First-principles data

RbK2LuV2O8 (P-3m1, no. 164) / HSE06 hybrid DFT / calculated direct band gap: 5.12 eV / calculated band-gap energy (incl. SOC): 4.96 eV
AgGaTeSe (I212121) / HSE06 hybrid DFT / calculated direct band gap: 1.28 eV
Sr3WP4 (P21/c) / r2SCAN meta-GGA / calculated direct band gap: 1.14 eV
CaMg2Bi2 (P-3m1, no. 164) / LAK / calculated direct band gap: 0.71 eV
C9H18Cl2N6OS (P-1, no. 2) / HSE06 hybrid DFT / calculated direct band gap: 3.43 eV / calculated band-gap energy (incl. SOC): 3.36 eV
FrAgNpSe3 (Cmcm, no. 63) / HSE06 hybrid DFT / calculated direct band gap: 1.86 eV
Sr4Ti3Nb2O15 (R-3m, no. 166) / HSE06 hybrid DFT / calculated direct band gap: 3.23 eV / density: 5.09 g/cm3 / energy above the convex hull of competing phases: 29 meV atom⁻¹
InGeTe3 (P-31m, no. 162) / HSE06+D3 / calculated direct band gap: 1.08 eV / calculated band-gap energy (incl. SOC): 0.47 eV / density: 6.38 g/cm3 / energy above the convex hull of competing phases: -26 meV atom⁻¹
Rb2KMg2Cl7 (I4/mmm) / HSE06 hybrid DFT / calculated direct band gap: 6.54 eV / calculated band-gap energy (incl. SOC): 6.17 eV
B2AsP (Pca21, no. 29) / HSE06 hybrid DFT / calculated direct band gap: 1.97 eV / calculated band-gap energy (incl. SOC): 1.93 eV
Y2S3 (P63/m) / HSE06 hybrid DFT / calculated direct band gap: 2.66 eV; vs experiment: Y2S3 (monoclinic, P21/m): band gap 2.58 eV
C15H16N4O (P-1, no. 2) / HSE06 hybrid DFT / calculated direct band gap: 4.06 eV / calculated band-gap energy (incl. SOC): 4.06 eV
YIn2IO8 (Cmmm, no. 65) / HSE06 hybrid DFT / calculated direct band gap: 1.87 eV / calculated band-gap energy (incl. SOC): 1.81 eV / calculated spin-orbit-corrected direct band-gap energy: 1.88 eV
Cs2CuHgBr6 (I4/mmm) / HSE06 hybrid DFT / calculated direct band gap: 1.64 eV / calculated band-gap energy (incl. SOC): 1.57 eV
PdPtSe2 (P42/m, no. 84) / HSE06 hybrid DFT / calculated direct band gap: 0.85 eV / calculated band-gap energy (incl. SOC): 0.60 eV
ordered AgIn0.5Ga0.5Se2 (I-4, no. 82) / HSE06+D3 / calculated direct band gap: 1.26 eV / density: 5.85 g/cm3 / energy above the convex hull of competing phases: 1 meV atom⁻¹; vs experiment: AgIn0.5Ga0.5Se2 (alloy, I-42d): band gap 1.4 eV (optical transmission edge)